DFT results

According to PET-OMat-S (machine-learned potential), GaBAs$_2$ (R3m) (biaxial ε$_∥$ = +1.6%, (0001) plane) has a mean atomic volume of 19.1 Å³/atom.
According to LDA, CsCl-type AuLu has a mean atomic volume of 20.3 Å³/atom. As measured, AuLu (Pm-3m) has a volume of 21.35 Å³/atom (diffraction).
According to r2SCAN+rVV10, Zr$_2$Br$_3$Cl$_3$ (P$\bar{6}$2m) has a mean atomic volume of 28.9 Å³/atom.
At the Stillinger-Weber (force field) level, hexagonal CdS shows a mean atomic volume of 24.8 Å³/atom. Measurements on it find a volume of 25.12 Å³/atom (diffraction).